Calculations on a Pt dopant on a Cu site in cubic CoCuAl (F-43m, #216) (1 out of 8) with PBEsol (remark: doubtful) yield a lattice constant a of 5.511 Å, a mean distance from the doped site to its 8 nearest neighbours of 2.474 Å and a change in volume per atom of 2.604 %.

Calculations on a (112) slab of orthorhombic LiNO3·3H2O (Cmcm, #63) (O (out of NO3H) termination above H, NO2H (out of NO3H) and H, from the bulk band edges) with HSE06 yield a surface electron affinity of 2.7 eV.

With r2SCAN, we obtain for monoclinic Ir2SbAsS2 (P2_1, #4) (strained +2.25% in shear between [100] and [010]) a hole mass (harmonic mean over directions) of 0.507 m_e, an energy relative to the unstrained cell of 2.486 meV/atom and a shear stress of 2.014 GPa.

Calculations on monoclinic RbPa2SbS8 (Cm, #8) with r²SCAN+rVV10 shifted to the HSE06 gap yield a refractive index at 589 nm (perpendicular to the ab plane) of 2.71, a refractive index at 589 nm (along a) of 3.63 and a refractive index at 589 nm (along b) of 4.21.

With r²SCAN, with independent particles, we obtain for Zr2CS MAX phase (P6_3/mmc, #194) a film's extinction coefficient k at 365 nm of 1.69 and a film's refractive index n at 365 nm of 2.43.

Calculations on monoclinic La6ZnGa3 (P2_1/m, #11) with r2SCAN yield a nearest neighbours (La–Ga) of 3.07 Å, a nearest neighbours (La–La) of 3.07 Å and a nearest neighbours (La–Zn) of 3.08 Å.

With r2SCAN, we obtain for orthorhombic Ti3W (Cmcm, #63) an interband ε2 (3 eV) of 17 and an interband ε2 (5 eV) of 11.

With r²SCAN+rVV10, we obtain for triclinic C7H11ClN2O2S (P-1, #2) an electron mass (at 8° from [110]) of 10 m_e and an electron mass (at 22° from [1−10]) of 27 m_e.

With r²SCAN+D3(BJ), we obtain for monoclinic PtI2Br2 (P2/m, #10) a bulk modulus of 26 GPa.

With r2SCAN, we obtain for orthorhombic Y2ReC2 (Pnma, #62) an electrons per atom (filled shells, Y 4d) of 2.0, an electrons per atom (filled shells, Re 5d) of 5.7, a band centre from the Fermi level (filled shells, Re 5d) of -3.27 eV, an electrons per atom (filled shells, C 2p) of 3.3 and a band centre from the Fermi level (filled shells, C 2p) of -3.43 eV.

With HSE06, we obtain for hexagonal CaAgP (P6_3/mmc, #194) a calculated smallest direct gap of 0.863 eV.

In experiments on MgTe (phase not stated), the zone-centre TO phonon is 235 cm⁻¹ (300 K, Raman spectroscopy). Calculations on MgTe (Fm-3m) with r²SCANh (remark: without LO-TO splitting) yield a highest zone-center phonon frequency of 142 cm⁻¹.

Calculations on pyrochlore Sc2Si2O7 with r2SCAN yield a mean Bader charge (Sc) of 2.12 e, a mean Bader charge (Si) of 3.34 e and a mean Bader charge (O) of -1.56 e.

Calculations on monoclinic CsCrP2Se7 (C2, #5) with r²SCAN+rVV10 yield a density of 4.23 g/cm³.

Calculations on Bi2TlO4F (C2/m) with PBEsol yield a lowest optical phonon at the zone centre (negative if imaginary) of 51.18 cm⁻¹, a mean electronic relative permittivity of 6.701 and a long-wavelength refractive index (mean over directions) of 2.589.

Calculations on hexagonal Hf2GaC (P6_3/mmc, #194) with r2SCAN yield a shear modulus of 110 GPa, a Young's modulus of 265 GPa, a Poisson ratio of 0.21, a density of 11.2 g/cm³, a hydrostatic bulk modulus of 150 GPa and a universal anisotropy index of 0.04.

With rVV10, we obtain for a neutral missing Se atom (site 3 of 7) in monoclinic TaSn3SSe7 (Pm, #6) (24-atom simulation cell, with respect to the elemental phases) a formation energy of 1.1 eV.

Calculations on Au6Sn2Ge (C2/m) with r2SCAN yield an interband ε2 (3 eV) of 9.4 and an interband ε2 (5 eV) of 4.9.

Calculations on mobile electrons in orthorhombic ZnAlON (Pmc2_1, #26) with r²SCAN + spin-orbit coupling yield a highest power factor over relaxation time (300 K) of 2.2 ×10¹⁰ W/(m K² s), a highest power factor over relaxation time (600 K) of 6.1 ×10¹⁰ W/(m K² s) and a highest power factor over relaxation time (900 K) of 11 ×10¹⁰ W/(m K² s).

Calculations on trigonal PrHIBr (P-3m1, #164) with HSE06 (remark: 4f levels left out) yield a calculated band gap of 4.0 eV.

With HSE06 + spin-orbit coupling, we obtain for alpha-Ta2C (P-3m1) a undoped conductivity over relaxation time (a, 300 K) of 120 ×10¹⁸ per Ω m s, a undoped conductivity over relaxation time (a, 600 K) of 130 ×10¹⁸ per Ω m s, a undoped conductivity over relaxation time (a, 900 K) of 140 ×10¹⁸ per Ω m s, a undoped conductivity over relaxation time (c, 300 K) of 180 ×10¹⁸ per Ω m s, a undoped conductivity over relaxation time (c, 600 K) of 180 ×10¹⁸ per Ω m s and a undoped conductivity over relaxation time (c, 900 K) of 190 ×10¹⁸ per Ω m s.

Calculations on trigonal Ba3SrTaNbO9 (P3m1, #156) (+2% equibiaxial strain in (0001)) with GW (G0W0@HSE06) yield a calculated smallest direct gap of 5.216 eV.

With r2SCAN, we obtain for cubic KRuO3 (Pm-3m, #221) (temperature: 300) a share of the heat-carrying phonons' scattering that is by four-phonon collisions at 300 K by the Boltzmann equation in r2SCAN of 10.6 %, a free path beyond which half of the heat is carried at 300 K by the Boltzmann equation in r2SCAN of 11.4 nm and a rise in the lattice thermal conductivity in r2SCAN at 300 K with one isotope of each element of 1.8 %.

Calculations on the complex formed by a Na dopant on a Sn site and a missing O atom in romarchite (SnO) with HSE06 (remark: at or just beyond a band edge in HSE06) yield a transition level above valence band (+1/-1) of 0.61 eV and a transition level below conduction band (+1/-1) of 0.00 eV.

With r2SCAN, we obtain for tetragonal V2FeNi (P4/mmm, #123) a field gradient Vzz (V) of -0.20 ×10²¹ V/m², a field gradient's asymmetry (V) of 0.00, a quadrupole coupling size (V) of 0.247 MHz, a highest NQR line (V) of 0.053 MHz, a field gradient Vzz (Fe) of 0.41 ×10²¹ V/m² and a field gradient's asymmetry (Fe) of 0.00.

With HSE06, we obtain for interstitial Rh in trigonal RhSF (P3m1, #156) a transition level above valence band (0/-1) of 1.69 eV and a transition level below conduction band (0/-1) of 0.36 eV.

Calculations on a Ga interstitial defect in orthorhombic Hf2TaC3 (Pnma, #62) with r2SCAN (remark: with one C atom pushed out of its site, with the framework broken) yield a binding energy of one added Ga atom of -6.94 eV.

When Cs2ZnGe3Te8 (P212121) is measured, the volume is 35.86 Å³/atom (293 K, diffraction). With r²SCAN+D4, we obtain for orthorhombic Cs2ZnGe3Te8 (P2_12_12_1, #19) a volume of 38 Å³ per atom.

With r2SCAN, we obtain for tetragonal Ca2Ir (I4/mcm, #140) an interband ε2 (0.5 eV) of 18, an interband ε2 (0.75 eV) of 17, an interband ε2 (1 eV) of 19, an interband ε2 (1.25 eV) of 22, an interband ε2 (1.5 eV) of 11 and an interband ε2 (2 eV) of 11.

With r2SCAN, we obtain for Tb4Ni11In20 (C2/m) a mean Bader basin volume (Tb) of 17.9 Å³, a mean Bader basin volume (Ni) of 15.7 Å³ and a mean Bader basin volume (In) of 20.7 Å³.

Calculations on a (100) slab of monoclinic Cs2Ca3(SO4)4 (P2_1/c, #14) (O termination above SO2) with r2SCAN yield a filled surface states above valence top of 0.63 eV, an empty surface states below conduction bottom of 0.23 eV and a tensile surface stress averaged over directions of 0.7 N/m.

With r²SCAN+rVV10, we obtain for cubic BaSnO3(110) covered by cubic GeTe(110), lattice match 2 a work of separation of 1.32 J/m², a shortest distance across of 1.85 Å and an interface dipole of 0.0952 eV.